r²SCAN gives Ca2SiF8 (C2/m) a ΔH$_f$ of -3.88 eV per atom. r²SCAN gives a complex of a fluorine substitutional on oxygen and a magnesium substitutional on silicon (F$_{\mathrm{O}}$–Mg$_{\mathrm{Si}}$) in quartz (silicon(IV) oxide) (P3$_2$21) (remark: the host may rearrange around F_O–Mg_Si(+2); the host may rearrange around F_O–Mg_Si(+1)) a (2+/+) charge transition level above the VBM of -0.50 eV. r²SCAN predicts that hexagonal Al5 Ba5 Zn1 (P$\bar{6}$m2) has a nearest-neighbour spacing d(Al–Al) of 2.73 Å, a Ba–Al nearest-neighbor distance of 3.49 Å and a Ba–Zn nearest-neighbor distance of 3.49 Å. DD-r2SCANH predicts that tetragonal Al2 Ga1 N3 (P4/nmm) has a calculated lowest direct bandgap of 4.364 eV. Experimentally, Al2 Ga1 N3 (alloy, P63mc) has a band gap of 4.87 eV (film, optical transmittance and reflectance). r²SCAN predicts that cubic Au3 Lu3 Sb4 (I$\bar{4}$3d) (T = 300 K) has a cutoff frequency for 50% of the phonon heat transport in 100 nm grains of 30 cm⁻¹ and a cutoff frequency for 90% of the phonon heat transport in 100 nm grains of 93 cm⁻¹. r²SCAN predicts that tetragonal Ag9 Au2 Zn1 (P4/mmm) (remark: metallic, and in good metals electrons carry most of the heat) has a K/μ of 3.87, a longitudinal sound velocity of 3.59 km/s, a transverse sound velocity of 1.57 km/s, an average sound velocity of 1.78 km/s, a Θ$_D$ of 206 K and a minimum phonon thermal conductivity of 0.57 W m-1 K-1. HSE06 + spin-orbit coupling predicts that the junction between GaAsSb (81.25% Sb) and indium phosphide grown on GaAs$_{0.1875}$Sb$_{0.8125}$(001) has a barrier height for electrons going from GaAs$_{0.1875}$Sb$_{0.8125}$ to InP of -0.227 eV, a barrier height for holes going from GaAs$_{0.1875}$Sb$_{0.8125}$ to InP of 0.805 eV, a calculated bandgap of GaAs$_{0.1875}$Sb$_{0.8125}$ of 0.549 eV and a calculated bandgap of InP of 1.127 eV. r²SCAN gives 2H-LiTaS$_2$ a ΔH$_f$ of -1.45 eV per atom. r²SCAN predicts that orthorhombic Pt2 Sr1 Y1 (Pmn2$_1$) has a second-order elastic constant C$_{11}$ of 114 GPa, a second-order elastic constant C$_{12}$ of 64.5 GPa, a second-order elastic constant C$_{13}$ of 72.1 GPa, a second-order elastic constant C$_{22}$ of 106 GPa, a second-order elastic constant C$_{23}$ of 49.5 GPa and a second-order elastic constant C$_{33}$ of 125 GPa. HSE06 + spin-orbit coupling gives p-type carriers in trigonal Ge1 In1 O6 Ta1 (P$\bar{3}$1c) a thermopower S with 1e+18 carriers/cm³ at 300 K of 748 μV/K, a thermopower S with 1e+19 carriers/cm³ at 300 K of 550 μV/K, a thermopower S with 1e+20 carriers/cm³ at 300 K of 352 μV/K and a thermopower S with 1e+21 carriers/cm³ at 300 K of 165 μV/K. MS-B86bl gives tetragonal Co2 Ge2 Lu1 (I4/mmm) (ε_[001] = -1.5%, uniaxial) a density of states within about 0.2 eV of the Fermi energy of 0.473 states/eV per atom. r2SCAN+rVV10 predicts that rhombohedral Au1 La1 S1 Te1 (R$\bar{3}$m) has a ΔH$_f$ of -1.39 eV per atom.